Simulation summary

We ran r2SCAN+U on Rb3FeO3 in C2/m and found that its modulus of rigidity (G) is 15.3 GPa, its Young's modulus is 40.6 GPa, its transverse contraction ratio is 0.33, its density is 4.23 g/cc, its bulk modulus −V(∂P/∂V) is 38.4 GPa and its A^U is 1.7. When monoclinic MgNi4O5(O2)2 in P2/c is calculated with r²SCAN, the modulus of rigidity (G) is 28 GPa and the Young's modulus is 76 GPa. When tetragonal Ta2Be in I4/mcm is calculated with r²SCAN, the modulus of rigidity (G) is 129 GPa, the Young's modulus is 317 GPa, the transverse contraction ratio is 0.23, the density is 13.9 g/cc, the bulk modulus −V(∂P/∂V) is 197 GPa and the A^U is 0.15. We ran r²SCAN on Hf2ZrFe9 in R-3m and found that its modulus of rigidity (G) is 92.4 GPa, its Young's modulus is 232 GPa, its transverse contraction ratio is 0.26, its density is 9.37 g/cc, its bulk modulus −V(∂P/∂V) is 160 GPa and its A^U is 0.10. We ran r²SCAN on hexagonal BaLaSi4N7 in P63mc and found that its modulus of rigidity (G) is 83.8 GPa, its Young's modulus is 215 GPa, its transverse contraction ratio is 0.28, its density is 4.84 g/cc, its bulk modulus −V(∂P/∂V) is 165 GPa and its A^U is 0.08. When rock-salt titanium carbide in Fm-3m is calculated with PBEsol, the modulus of rigidity (G) is 190 GPa and the Young's modulus is 461 GPa. In the lab, it shows a shear modulus of 188.51 GPa and a Young's modulus of 450 GPa (fcc). When tetragonal FeIr4Zn2Sn in P4/mmm is calculated with r²SCAN, the modulus of rigidity (G) is 97.7 GPa, the Young's modulus is 257 GPa, the transverse contraction ratio is 0.32, the density is 15.5 g/cc, the bulk modulus −V(∂P/∂V) is 235 GPa and the A^U is 0.50. When LaAgAl6 in P4/mmm is calculated with r²SCAN, the modulus of rigidity (G) is 38.4 GPa, the Young's modulus is 99.0 GPa, the transverse contraction ratio is 0.29, the density is 4.17 g/cc, the bulk modulus −V(∂P/∂V) is 76.6 GPa and the A^U is 0.24. When K2CuMn2(SH)S3 in Cm is calculated with r²SCAN, the modulus of rigidity (G) is 11 GPa and the Young's modulus is 29 GPa. We ran r²SCAN on orthorhombic SrLaCu3 in Cmcm and found that its modulus of rigidity (G) is 11.5 GPa, its Young's modulus is 30.6 GPa, its transverse contraction ratio is 0.33, its density is 5.72 g/cc, its bulk modulus −V(∂P/∂V) is 28.1 GPa and its A^U is 1.2. We ran r2SCAN+U on monoclinic MgVP2O7 in P21/c and found that its modulus of rigidity (G) is 64.1 GPa, its Young's modulus is 164 GPa, its transverse contraction ratio is 0.28, its density is 3.35 g/cc, its bulk modulus −V(∂P/∂V) is 124 GPa and its A^U is 0.77. When α-germanium nitride is calculated with r²SCAN, the modulus of rigidity (G) is 99.3 GPa, the Young's modulus is 253 GPa, the transverse contraction ratio is 0.27, the density is 5.24 g/cc, the bulk modulus −V(∂P/∂V) is 186 GPa and the A^U is 0.10. As measured, it has a density of 5.25 g/cm³ (α) and a bulk modulus of 178 GPa (α). As measured, Ge3N4 (Fd-3m) has a shear modulus of 188 GPa (laser ultrasonics).